Compound  Symmetry  Functional  Optical birefringence  Refraction index  measured
2H-MoS2  P63/mmc, #194  r2SCAN, of the electrons alone, at long wavelengths  1.431  3.424  size of the birefringence = 1.34 (layered, uniaxial, at 1550 nm, optically negative, spectroscopic ellipsometry), refractive index = 4.7 (hexagonal, at 589 nm, single value for anisotropic crystal)
Al2O2(O2)  C2/m, #12  HSE06, of the electrons alone, at long wavelengths  0.165  1.686  -